First-principles data

formula & symmetry & case & theory & remark & result & measured \\
\hline
Sr₂Rh & Pnma, orthorhombic & - & r2SCAN & - & rhodium electric field gradient (Vzz) -2.33 ×10²¹ V/m²; EFG asymmetry parameter η at the Rh site 0.79 & - \\
Y₄Pd₅Pt & C2/m, monoclinic & - & r2SCAN & - & DOS at EF 0.45 per eV per atom & - \\
delafossite CoPdO₂ & R3̄m, rhombohedral & - & PBE0, Reuss's bound, as under hydrostatic pressure & - & bulk modulus B 227 GPa & bulk modulus 224 GPa (3-layer polytype, powder, high-pressure XRD to 10 GPa) \\
CaP₆N₁₂H₄ & Cmce, orthorhombic & - & r2SCAN & - & bulk modulus B 104 GPa & - \\
SrCaPd2Si2 & P4mm & - & MS-PBEl & - & density of electronic states g(E) within roughly 0.2 eV on either side of the Fermi level 0.585 states/eV per atom & - \\
Ba₄Bi₅As₂ & P2/m, monoclinic & - & r2SCAN+rVV10 & - & ε2 at 3 eV excluding the intraband (Drude) term 7.3; ε2 at 5 eV excluding the intraband (Drude) term 6.5 & - \\
Fr₂MoF₆ & I4/mmm, tetragonal & - & r2SCAN+U & - & local magnetic moment on Mo 1.09 μB & - \\
CdGa₄As₄S & R3m, rhombohedral & Va_Ga, crystallographic site 3a located at 0, 0, 0.6 & r2SCAN with HSE06 band edges & further charges may be stable & (-2/-3) triple acceptor level above the valence band 0.97 eV; (-2/-3) triple acceptor level below the conduction band 0.27 eV & - \\
SrCuScTe₂S & Cmcm, orthorhombic & negative charge carriers (e⁻) & HSE06 with spin–orbit coupling & - & Seebeck coefficient at 600 K and a carrier concentration of 1e+18 cm⁻³ -491 uV/K; Seebeck coefficient at 600 K and a carrier concentration of 1e+19 cm⁻³ -296 uV/K; Seebeck coefficient at 600 K and a carrier concentration of 1e+20 cm⁻³ -126 uV/K & - \\
BaCu₂O₂ & I4₁/amd, tetragonal & - & r2SCAN & - & first-order pressure coefficient of the electronic gap 12.5 meV/GPa; calculated dE_g/d ln V -0.91 eV; calculated direct-gap volume deformation potential aV -0.91 eV; hydrostatic bulk modulus 72.7 GPa & - \\
ZnVO₃F & P2₁/m, monoclinic & - & r2SCAN & - & energy above hull (E_hull) 16 meV/atom; cohesive energy 4.97 eV atom⁻¹; D_calc 4.66 g cm⁻³ & - \\
BaCuP2O7 & P-1 & Cu 2p3/2 core level & HSE06 & - & electron binding energy with the valence band edge Ev taken as zero 928.98 eV & - \\